First-principles data

RhZn₂In (I4̄m2, tetragonal) / PBEsol+DMFT / electronic heat capacity coefficient γ: 2.876 mJ/(mol K²)
TiTaSi (I4/mmm, tetragonal) / PBEsol+DMFT / electronic heat capacity coefficient γ: 4.104 mJ/(mol K²)
LaNiO₃ (Imma, orthorhombic) / PBEsol+DMFT / electronic heat capacity coefficient γ: 9.230 mJ/(mol K²) [measured: LaNiO3 (R-3c): Sommerfeld coefficient = 11.7 mJ/(mol K²) (on a single crystal)]
HfV2SSe5 (P3m1) / PBEsol+DMFT / electronic heat capacity coefficient γ: 54.162 mJ/(mol K²)